Simulation summary

Q: What does r2SCAN+rVV10 give for Cs2BaIn2Br6 in C2/m?
A: The mean atomic volume is 43.5 A^3/atom.

Q: What does r²SCAN give for EuMo2Ge2N in P4/mmm?
A: The mean atomic volume is 16.5 A^3/atom.

Task: estimate the r2SCAN+rVV10 result for Br8KScSn2 in P2/m, no. 10.
Answer: mean atomic volume 33.5 A^3/atom

Q: What does r2SCAN+rVV10 give for Fe3Ni3Sb4 in P-3m1?
A: The mean atomic volume is 16.7 A^3/atom.

Q: What does PET-OMAD-S (machine-learned potential) give for ordered Sc0.8In0.2N in Immm, no. 71?
A: The mean atomic volume is 11.4 A^3/atom.

Task: estimate the r²SCAN result for In7N3As3Sb in Imm2 (-0.8% uniaxial strain along [001]).
Answer: mean atomic volume 22.9 A^3/atom

Task: estimate the r²SCAN result for Re3Fe2 in P4132.
Answer: mean atomic volume 13.2 A^3/atom

Task: estimate the r²SCAN result for NiPd6Tl in P4/mmm, no. 123.
Answer: mean atomic volume 15.4 A^3/atom

Task: estimate the r²SCAN result for F6GaLiRa in P312, no. 149.
Answer: mean atomic volume 15.1 A^3/atom

Task: estimate the r2SCAN+U result for Cl6CoTh in P2_1/c, no. 14.
Answer: mean atomic volume 27.4 A^3/atom

Q: What does PET-MAD-S 1.6 (machine-learned potential) give for Ag2PdPt in F222, no. 22?
A: The mean atomic volume is 16.1 A^3/atom.

Q: What does r²SCAN give for ordered CsCaAs0.25P0.25Sb0.5 in Ama2, no. 40?
A: The mean atomic volume is 40.1 A^3/atom.

Q: What does r²SCAN give for Zr8Sn in Cmcm?
A: The mean atomic volume is 23.0 A^3/atom.

Task: estimate the r²SCAN result for CsSeTe2TlZr in P2_1/c, no. 14.
Answer: mean atomic volume 37.7 A^3/atom

Q: What does r²SCAN give for Sr2PdCu3Sb4 in P-4m2?
A: The mean atomic volume is 22.7 A^3/atom.

Q: What does GGA-PBEsol give for CoMg2O3 in Immm, no. 71 (remark: not the ground state)?
A: The mean atomic volume is 9.2 A^3/atom.

Q: What does r2SCAN+rVV10 give for CsRbSrI4 in I4mm?
A: The mean atomic volume is 53.2 A^3/atom.

Q: What does r²SCAN give for InRu4Sn6 in I-42m, no. 121?
A: The mean atomic volume is 20.9 A^3/atom.

Q: What does r²SCAN give for Er2Ga3Pt9 in Cmcm, no. 63?
A: The mean atomic volume is 16.5 A^3/atom.

Task: estimate the r²SCAN result for Ag8Ga in I4/mmm, no. 139.
Answer: mean atomic volume 17.1 A^3/atom

Q: What does r²SCAN give for Mo2Cr3B4 in P21/c?
A: The mean atomic volume is 9.5 A^3/atom.

Task: estimate the r²SCAN result for Fe6HfSi6 in P6/mmm, no. 191.
Answer: mean atomic volume 12.5 A^3/atom

Q: What does PET-OMAD-S+D3(BJ) (machine-learned potential) give for ordered In0.25Ga0.25Al0.5N in R-3m, no. 166?
A: The mean atomic volume is 9.4 A^3/atom.

Task: estimate the r2SCAN+rVV10 result for a random alloy of Pb0.5La0.5S in Fm-3m.
Answer: mean atomic volume 26.8 A^3/atom

Q: What does r2SCAN+rVV10 give for AgBr6LiPb2 in R3, no. 146?
A: The mean atomic volume is 30.0 A^3/atom.

Task: estimate the optPBE-vdW result for Hf3Cu in P4/mmm.
Answer: mean atomic volume 19.7 A^3/atom

Q: What does r2SCAN+U give for CrHfNbO6 in P4_2nm, no. 102?
A: The mean atomic volume is 11.4 A^3/atom.

Task: estimate the GGA-PBEsol result for Cd2PtSn in Cmc2_1, no. 36.
Answer: mean atomic volume 20.2 A^3/atom

Task: estimate the r²SCAN result for FeO in C2/m, no. 12.
Answer: mean atomic volume 11.1 A^3/atom
When FeO (R-3m) is measured, the volume is 10.05 Å³/atom (10 K, diffraction).

Q: What does rev-vdW-DF2 give for AlSSi in R-3m, no. 166 (at 2 GPa)?
A: The mean atomic volume is 20.6 A^3/atom.

Q: What does r²SCAN give for Ca2F8HgLi in P-1, no. 2?
A: The mean atomic volume is 13.3 A^3/atom.

Task: estimate the r²SCAN result for Al5BaMg7 in Imm2, no. 44.
Answer: mean atomic volume 21.9 A^3/atom